{"formula": "TiPtCuAl", "sg": "F-43m", "xc": "PBEsol", "volume per atom [Å^3/atom]": 14.1}
{"formula": "hP12-WB2", "sg": "P6_3/mmc", "xc": "r²SCANh", "bulk modulus B0 [GPa]": 346, "measured": "bulk modulus = 349 GPa (powder, ultrasonic)"}
{"formula": "hexagonal ULa3O6Cl3", "sg": "P6_3/m", "case": "at T = 300 K", "xc": "r2SCAN", "median free path of the heat carriers [nm]": 15, "thermal-conductivity-weighted median phonon group velocity [km s⁻¹]": 2.2, "median τph (heat carriers) [ps]": 6.4}
{"formula": "tetragonal BaO2", "sg": "I4/mmm", "xc": "r²SCAN shifted to the HSE06 gap", "direct absorption edge (α = 1 μm⁻¹) [eV]": 5.26, "calculated absorption threshold measured from the band-gap energy [eV]": 1.45, "direct absorption edge (α = 10 μm⁻¹) [eV]": 5.44, "α at 589 nm (direct transitions only) [per μm]": 0.00, "ideal solar cell efficiency η (thickness L = 0.5 μm, direct absorption) [%]": 0.0}
{"formula": "NaMnPuCl6", "sg": "P-31c", "xc": "r²SCAN+U", "modulus of the Mn atomic spin moment with SO coupling [μB]": 4.50, "modulus of the Pu atomic spin moment with SO coupling [μB]": 4.56}
{"formula": "ZnNi4", "case": "(110) surface slab, approximately 12 Å thick, {210} in cubic notation, with copper replacing the outermost nickel", "xc": "PBEsol", "work function Φ [eV]": 4.59}
{"formula": "monoclinic In2Ni3O6", "sg": "C2/m", "xc": "r2SCAN", "bulk modulus B0 [GPa]": 152}
{"formula": "triclinic ZnRuLa3", "sg": "P-1", "xc": "r2SCAN", "C44 [GPa]": 13.1, "C55 [GPa]": 13.3, "C66 [GPa]": 13.6, "C14 [GPa]": -0.2, "C15 [GPa]": -2.1, "C16 [GPa]": 3.3}
{"formula": "tetragonal Bi4Pd4Zr3", "sg": "I-42m", "case": "electrons as charge carriers", "xc": "HSE06 + spin-orbit coupling", "peak thermoelectric power factor per relaxation time at 300 K [×10¹⁰ W/(m K² s)]": 11, "peak thermoelectric power factor per relaxation time at 600 K [×10¹⁰ W/(m K² s)]": 35, "peak thermoelectric power factor per relaxation time at 900 K [×10¹⁰ W/(m K² s)]": 58}
{"formula": "orthorhombic PdMgSr", "sg": "Pnma", "case": "neutral point defect V_Mg, in the magnesium-rich limit", "xc": "r2SCAN", "formation energy before relaxation [eV]": 1.50, "total moment difference (final − initial) [μB]": 0.0}
{"formula": "monoclinic Sn2CdCaSe4", "sg": "P2/m", "case": "point defect H_i", "xc": "r²SCAN+rVV10 with HSE06 band edges", "charge-state transition level (+/-) referenced to the VBM [eV]": 0.17, "charge-state transition level (+/-) under the CBM [eV]": 0.10}
{"formula": "monoclinic PaRbOCl4", "sg": "C2/m", "xc": "r²SCAN+rVV10 shifted to the HSE06 gap", "nb(589 nm)": 1.80, "refractive index along a* (λ = 589 nm)": 1.83, "refractive index nc at 589 nm": 1.88}
{"formula": "Ga2Se3S2", "sg": "Cm", "xc": "rVV10", "direction-averaged hole mass mh (harmonic mean) [m0]": 0.348, "maximum zone-centre vibrational frequency of the computational cell [cm⁻¹]": 319.5}
{"formula": "monoclinic CdCu2GeTe2Se2", "sg": "C2", "case": "free holes", "xc": "HSE06 + spin-orbit coupling", "thermoelectric power at 600 K and a carrier density of 1e+18 cm⁻³ [μV/K]": 537, "thermoelectric power at 600 K and a carrier density of 1e+19 cm⁻³ [μV/K]": 344, "thermoelectric power at 600 K and a carrier density of 1e+20 cm⁻³ [μV/K]": 177, "thermoelectric power at 600 K and a carrier density of 1e+21 cm⁻³ [μV/K]": 77}
{"formula": "cubic SnYbRa2O6", "sg": "Fm-3m", "xc": "r2SCAN", "radium electric field gradient (Vzz) [×10²¹ V/m²]": -1.24, "ηQ(Ra)": 0.19, "tin electric field gradient (Vzz) [×10²¹ V/m²]": -2.57, "ηQ(Sn)": 0.09, "oxygen electric field gradient (Vzz) [×10²¹ V/m²]": 7.62, "ηQ(O)": 0.11}
{"formula": "YbRh", "sg": "Pm-3m", "xc": "r2SCAN", "formation enthalpy [eV/atom]": -0.70}
{"formula": "rhombohedral Pt2RbS3", "sg": "R-3m", "case": "point defect V_S", "xc": "r²SCAN with HSE06 band edges", "PL FWHM (300 K, electron capture, initial charge +1) [eV]": 0.32}
{"formula": "TiAl3-type Pd3In", "xc": "PBEsol", "mean density of states in a window of roughly ±0.2 eV centred on EF [states/eV per atom]": 0.444, "Fermi-surface average of vF [10⁵ m/s]": 5.935}
{"formula": "SrB2TeO6", "sg": "R-3", "xc": "r2SCAN", "number of electrons in occupied 2p states per B atom": 1.0, "occupied B 2p band center relative to the valence band maximum [eV]": -5.42, "number of electrons in occupied 5s states per Te atom": 1.8, "occupied Te 5s band center relative to the valence band maximum [eV]": -8.84, "number of electrons in occupied 5p states per Te atom": 1.7, "occupied Te 5p band center relative to the valence band maximum [eV]": -6.42}
{"formula": "monoclinic ordered In1.75Al0.25Se5", "sg": "Cm", "case": "(10-1) slab", "xc": "r²SCAN+rVV10", "E_surf [J m⁻²]": 0.15}
{"formula": "tetragonal ZrY4P5", "sg": "I4/mmm", "xc": "r2SCAN", "average atomic basin volume of yttrium from Bader analysis [Å^3]": 14.7, "average atomic basin volume of zirconium from Bader analysis [Å^3]": 14.8, "average atomic basin volume of phosphorus from Bader analysis [Å^3]": 29.1}
{"formula": "triclinic FeCoNi2Sr2N4", "sg": "P-1", "xc": "r2SCAN", "ρ [g/cc]": 5.05, "atomisation energy per atom [eV/atom]": 4.51, "density of states at the Fermi level [per eV per atom]": 0.256}
{"formula": "MgBO2F", "sg": "Cmc21", "xc": "r2SCAN", "volume per atom [Å^3/atom]": 10.7}
{"formula": "tetragonal Sr4SbBiO", "sg": "I4mm", "case": "fixed Ba4SbBiO cell", "xc": "SevenNet-0 (machine-learned potential)", "remark": "without LO-TO splitting", "highest optical phonon frequency at Γ [cm⁻¹]": 293}
{"formula": "non-crystalline GeSiAsTeSe (atomic ratio Ge:Si:As:Te:Se = 18:10:9:51.7:11.3)", "xc": "HSE06", "remark": "a learned potential made the glass", "calculated energy gap excluding band tails [eV]": 1.51}
{"formula": "Ia-3 Tm2O3(110) on F-43m ErNiSb(110)", "xc": "r²SCAN+rVV10 with HSE06 band edges", "remark": "4f levels left out", "valence band step from the substrate to the film [eV]": -3.89, "conduction band step from the substrate to the film [eV]": 1.35}
{"formula": "cubic Pb3Ca", "sg": "Pm-3m", "case": "(110) slab, terminated by half a plane of Pb over CaPb", "xc": "r2SCAN", "mean tensile surface stress (τ11 + τ22)/2 [N/m]": 0.6}
{"formula": "Ti2InN", "sg": "P63/mmc", "case": "(10-11) surface", "xc": "r2SCAN", "E_surf [J m⁻²]": 1.69}
{"formula": "Ag2MgF8", "sg": "P21/c", "case": "at 600 K", "xc": "r2SCAN", "median speed of the phonons responsible for heat conduction along the hardest heat-flow direction [km s⁻¹]": 1.2, "median lifetime of the phonons responsible for heat conduction along the hardest heat-flow direction [ps]": 2.4}
{"formula": "GaB4P5", "sg": "R3m", "case": "neutral Ga interstitial, 40-atom cell, from the pure elements", "xc": "LDA", "remark": "doubtful: it includes the strain energy of another functional's geometry", "formation energy E_f [eV]": 3.81}
{"formula": "monoclinic RbBSe3", "sg": "P2_1/c", "case": "point defect Cl_Se, 4e (0.04, 0.69, 0.86), under optimal growth conditions for forming this defect", "xc": "r²SCAN+rVV10 with HSE06 band edges", "formation energy (charge +1, Fermi level at VBM) [eV]": 0.58, "formation energy (charge 0, Fermi level at VBM) [eV]": 1.40, "formation energy (charge -1, Fermi level at VBM) [eV]": 2.74}
{"formula": "B20 MnGe", "case": "(111) biaxial strain, ε = -2%", "xc": "HSE06", "calculated energy band gap [eV]": 0.00, "measured": "unstrained MnGe (P213): band gap = 0 eV (a metal, no gap)"}